First-principles data

When monoclinic In4Pd6SnPb [C2/m, No. 12] is calculated with r2SCAN+rVV10, the volume is 17.9 Å³ per atom.
We ran r2SCAN+rVV10 on cubic Zr3Pb [Pm-3m, No. 221] and found that its volume is 22.6 Å³ per atom.
We ran r2SCAN+rVV10 on monoclinic Cs3VO3Se [P21/m, No. 11] and found that its volume is 26.2 Å³ per atom.
We ran r2SCAN meta-GGA on monoclinic Rb2TeBr2Cl2I2 [C2/m, No. 12] (uniaxially strained by -4.5% along [010]) and found that its volume is 37.4 Å³ per atom.
When tetragonal Ti3MoN5 [I-4, No. 82] is calculated with r2SCAN meta-GGA, the volume is 10.2 Å³ per atom.
When ZrO2 (P42/nmc) is measured, the volume is 11.13 Å³/atom (diffraction). When ZrO2 [P42/nmc] is calculated with DFT (PBEsol), the volume is 11.1 Å³ per atom.
When orthorhombic ordered Rb0.75Li0.25Pb [Cmcm, No. 63] is calculated with r2SCAN meta-GGA, the volume is 39.6 Å³ per atom.
We ran r2SCAN meta-GGA on hexagonal MgNi6As4 [P-6m2, No. 187] and found that its volume is 13.3 Å³ per atom.
When monoclinic Sr4PdPt4Cd [C2/m, No. 12] is calculated with r2SCAN meta-GGA, the volume is 23.9 Å³ per atom.
We ran r2SCAN meta-GGA on orthorhombic Ti4CuN2 [Cmcm, No. 63] and found that its volume is 12.0 Å³ per atom.
We ran DFT-LDA on rhombohedral TiMoCN [R3m, No. 160] (under 9 GPa pressure) and found that its volume is 9.4 Å³ per atom.
We ran r2SCAN meta-GGA on tetragonal YNi2RhB [P4/mmm, No. 123] and found that its volume is 13.4 Å³ per atom.